First-principles data

Crystal  Symmetry  Case  Functional  Remark  Result  experiment
LiHo3Ge2O8F2  C2/c  Sb on Ge's site  DD-RSH-CAM  4f levels left out  (−1/+1) CTL above the VBM 5.64 eV; (−1/+1) CTL below the CBM 2.46 eV  -
La2 Sb1  #129  (101) facet, 12.3-Å-thick slab  HSE06 hybrid DFT  -  theoretical band gap 0.00 eV  bulk La2 Sb1 (I4/mmm): band gap 0 eV (a metal, no gap)
S9 Sb8 Se3  #2  -  r2SCAN+rVV10  -  S rms displacement from equilibrium along a, ⟨u_a²⟩^(1/2), at 298 K 0.111 Å; RMS atomic displacement (S, b axis, 298 K) 0.120 Å; rms thermal displacement of S atoms parallel to c at 298 K 0.124 Å  -
YAuIn2  Cmcm  -  r2SCAN meta-GGA  -  plasma frequency 3.84 eV; r.m.s. Fermi speed 5.73 ×10⁵ m/s; ρλ 21.2 ×10⁻¹⁶ Ω m²; ωp,min 3.46 eV; maximum Drude plasma frequency 4.36 eV; ρλ along the most favorable axis 15.8 ×10⁻¹⁶ Ω m²  -
Cd0.25Mg0.75S0.625Se0.375–Cd0.1875Mg0.8125S0.125Se0.875 heterointerface on a (001) InP substrate  -  -  HSE06 + spin-orbit coupling  -  conduction band offset ΔEc (positive if lower in the first layer) 0.055 eV; valence band offset ΔEv (positive if lower in the second layer) -0.141 eV; theoretical Eg(first layer) 3.150 eV; theoretical Eg(second layer) 3.064 eV  -
Ge1 O1 S2 Sr1  #19  -  r2SCAN meta-GGA  -  refractive index for polarisation parallel to the a-axis 1.903; index of refraction for b-polarized light 2.031; refractive index for polarisation parallel to the c-axis 2.000  -
Nb1 Zn3 Zr4  #123  -  DFT (PBEsol)  without LO-TO splitting  ω_max(Γ) 206 cm^-1  -
Cu1 Ir1  #221  -  RPA@PBEsol  doubtful: it includes the strain energy of another functional's geometry  E_form 0.32 eV/atom  -
Br5 I1 Zr2  #38  v_I[0], 32-atom supercell, elemental reference states  HSE06+D3(BJ)  doubtful: it includes the strain energy of another functional's geometry  formation energy E_f 4.03 eV  -
TaO2 (110) (P42/mnm)/ZnSiAs2 (100) (I-42d) interface  -  -  r2SCAN+rVV10  this method failed a lab check: work of separation  separation work 0.86 J/m^2  -
As1 Sb1 Te3  #62  -  r2SCAN's bands fitted to HSE06's (with spin-orbit coupling)  -  HSE06 band gap of the underlying bands, including spin–orbit coupling 0.62 eV  -
Al1 Er1 Ni1  #189  (21-30) facet, non-spin-polarized  r2SCAN meta-GGA  -  γ_surf 1.61 J/m^2  -